BaCaSb(100) surface in P4/nmm, tetragonal, 12.3 Å thin film / DFT (LDA) / vacuum work function 1.70 eV
LiNbOsSn in F-43m, (110) surface, 13.4 Å film / DFT (r2SCAN) / vacuum work function 3.90 eV
HfTaSe₂Te₂ in Cm, monoclinic, 2D sheet, 1L / DFT (LDA) (remark: doubtful) / vacuum work function 4.63 eV
Sr₅AgZn₄(110) surface in P4/mmm, tetragonal, 8.1 Å thin film / N12 / vacuum work function 2.43 eV
Sr₂Th₃Si₃C(101̄2) surface in P6₃/mcm, hexagonal / DFT (r2SCAN) / vacuum work function 2.98 eV
chalcopyrite ZnSnN₂(001) surface, top layer Zn (out of ZnSn), then 2 N / DFT (r2SCAN) / vacuum work function 5.00 eV; vs experiment: ZnSnN2 (Pna21): work function = 4.04 eV (film, (001) face, UPS)
Hf₂AlB₆(101̄0) surface in P6/mmm, hexagonal, 13.9 Å thin film / optB88-vdW / vacuum work function 4.68 eV
CaPt2AlSi in P4/nmm, (100) surface, 8.3 Å film / HSE12 / vacuum work function 3.97 eV
Ti₃AgTe₆(101̄0) surface in R3̄, rhombohedral, 7.6 Å thin film / hybrid DFT (HSE06) / vacuum work function 4.75 eV
Ag₅Sn, (010) thin film, around 9 Å thick, {110} surface in the parent cubic setting, substitutional Cu on the outermost Ag sites / hybrid DFT (HSE06) (remark: doubtful) / vacuum work function 4.16 eV
MoAl₅(0001) surface in R3̄c, rhombohedral, top layer 3 Al, then MoAl₂ / DFT (r2SCAN) / vacuum work function 4.30 eV
NaPt₂Ga₄(201) surface in Pnma, orthorhombic / DFT (r2SCAN) / vacuum work function 3.71 eV
SrPdGa₃(101) surface in Cmcm, orthorhombic, top layer Ga, then SrPdGa / DFT (r2SCAN) / vacuum work function 3.79 eV
Rh₄Ni(110) surface in I4/m, tetragonal, 12.5 Å thin film / hybrid DFT (HSE06) / vacuum work function 4.68 eV
Zr₂Ni₂Ag(100) surface in P4/mbm, tetragonal, 10.5 Å thin film / DFT (r2SCAN) / vacuum work function 3.60 eV
Zr₂Al(101) surface in I4/mcm, tetragonal / DFT (r2SCAN) / vacuum work function 3.62 eV